DFT results

InSc3S6 (R3, No. 146), Sc on the In site, at the allowed chemical potentials that minimize its formation energy; r2SCAN with HSE06 band edges (remark: further charges may be stable); formation energy at the VBM for charge state +2: -0.29 eV; formation energy at the VBM for charge state 0: -0.10 eV
BiCo2SbO6 (R-3, No. 148), spin-unpolarized; BEEF-vdW; volume: 13.8 Å3/atom
WY6O12 (R-3, No. 148), Zr-on-Y substitution, at the allowed chemical potentials that minimize its formation energy; r2SCAN with HSE06 band edges (remark: further charges may be stable); formation energy for EF in the middle of the band gap: -0.88 eV
V2O5 (P-1); HSE06+D3; volume: 13.8 Å3/atom; vs experiment: V2O5 (Pmmn): volume 12.80 Å³/atom (292 K, diffraction)
ordered KNaTe0.5S0.5 (P4mm, No. 99); r2SCAN+rVV10; volume: 29.7 Å3/atom
In3CoNa3O8 (R-3m, No. 166); r2SCAN+U shifted to the HSE06 gap; direct absorption onset at α = 1 μm⁻¹: 3.16 eV; theoretical excess of the optical onset over the energy gap: 0.45 eV; direct absorption onset at α = 10 μm⁻¹: 3.44 eV; α_direct at λ = 589 nm: 0.00 per μm; ideal solar cell efficiency for a 0.5 μm thick absorber with direct absorption only: 2.8 %
Rh (Cmcm); DFT (r2SCAN); number of 4d electrons per rhodium atom in filled states: 8.1; EF-referenced center of mass of the occupied Rh 4d partial DOS: -3.20 eV
Cs2Li4UO6 (P-3m1); DFT (PBEsol); orientationally averaged effective hole mass (harmonic average): 1.399 mₑ
PdRb2ICl3 (Amm2, No. 38); r2SCAN+rVV10; ΔHf: -1.52 eV per atom
AuCuSe3S (P21/m, No. 11); DFT (r2SCAN); number of 3d electrons per copper atom in filled states: 9.7; centre of gravity of the occupied Cu 3d states with respect to the top of the valence band: -2.23 eV; number of 5d electrons per gold atom in filled states: 9.3; centre of gravity of the occupied Au 5d states with respect to the top of the valence band: -4.83 eV; number of 4p electrons per selenium atom in filled states: 4.4; centre of gravity of the occupied Se 4p states with respect to the top of the valence band: -3.59 eV
cubic BN(110)/tetragonal HfO2(100) heterojunction; r2SCAN+rVV10 with HSE06 band edges; ΔEv (BN relative to HfO2): 1.76 eV; ΔEc (BN relative to HfO2): 1.25 eV
ordered Sr0.5Ca0.5SnP (P4mm, No. 99); r2SCAN+rVV10; density of states at the Fermi level with spin-orbit coupling: 0.25 per eV per atom
Bi2AlS4I (C2/m); r2SCAN+rVV10; electric field gradient Vzz at Bi: -21.0 ×10²¹ V/m²; EFG asymmetry parameter η at the Bi site: 0.81; size of the Bi NMR quadrupolar coupling CQ: 214 MHz; max. NQR freq. (Bi): 33.7 MHz; electric field gradient Vzz at Al: -2.69 ×10²¹ V/m²; EFG asymmetry parameter η at the Al site: 0.29
GaZnY2 (Amm2, No. 38); hybrid DFT (HSE06); softest optical mode frequency at q = 0 (negative if unstable): 108.0 cm^-1
rock-salt InN (Fm-3m, No. 225), -1% axial strain in the [111] direction; HISS; theoretical Eg (direct): 3.014 eV; strain energy: 1.399 meV atom⁻¹; longitudinal stress in uniaxial tension (+) or compression (−): -3.669 GPa; vs experiment: unstrained InN (P63mc): band gap 0.7 eV (approximate)
LiRbS (P4/nmm, No. 129), hole carriers; HSE06 with spin–orbit coupling; S (900 K, doping 1e+18 cm⁻³): 812 μV/K; S (900 K, doping 1e+19 cm⁻³): 614 μV/K; S (900 K, doping 1e+20 cm⁻³): 418 μV/K; S (900 K, doping 1e+21 cm⁻³): 231 μV/K
Sn2RhLa (Cmcm, No. 63), dilute Al dopant; DFT (r2SCAN) (remark: it replaces Sn); heat of solution ΔH_sol at the solubility limit: 0.70 eV; solute misfit volume: -7.6 Å³ per solute atom
Cd3BN3 (P4/mmm, No. 123); OFR2; N(E) within ~0.2 eV of EF: 0.083 states/eV per atom
Sr2AuZn4Al3 (P-4m2); DFT (r2SCAN); dip position in the reflection spectrum: 400 nm; minimum reflectance of the dip: 50 %
Cu3NiHf2 (P4mm, No. 99); DFT (r2SCAN); g(EF): 0.31 per eV per atom
GaTa2Zr (Cmcm, No. 63); DFT (r2SCAN); C11: 184 GPa; C12: 96.1 GPa; C13: 158 GPa; C22: 292 GPa; C23: 82.3 GPa; C33: 221 GPa
Ni5La2B4 (C2/m, No. 12); DFT (r2SCAN); C11: 284 GPa; C12: 110 GPa; C13: 89.4 GPa; C22: 220 GPa; C23: 91.3 GPa; C33: 244 GPa
SnAl2S (I-42d, No. 122); DFT (r2SCAN); theoretical bandgap: 1.18 eV
orthorhombic BiB3O6, T/K = 300; DFT (r2SCAN); lattice contribution to the thermal conductivity along a within one grain of size 100 nm: 2.6 W/(m·K); intragrain lattice thermal conductivity along b for a grain size of 100 nm: 4.1 W/(m·K); κL ∥ c (within one 100 nm grain): 5.6 W/(m·K)